Calculated properties

Measurements on CoF2 (P42/mnm) find an ordered moment of 2.57 μB (rutile, powder, for Co, neutron diffraction). When CoF2 (P42/mnm) is calculated with PBE, the Co spin moment is 2.52 Bohr magnetons.
In experiments on Sr2Co2O5 (Ima2), the ordered moment is 3.12 μB (for Co, give or take 0.13, the larger of two, on the octahedral site, at 10 K, by neutron diffraction, on a powder). We ran vdW-DF3-opt2 on Sr2Co2O5 (Ima2) and found that its Co spin moment is 2.43 Bohr magnetons and its O spin moment is 0.35 Bohr magnetons.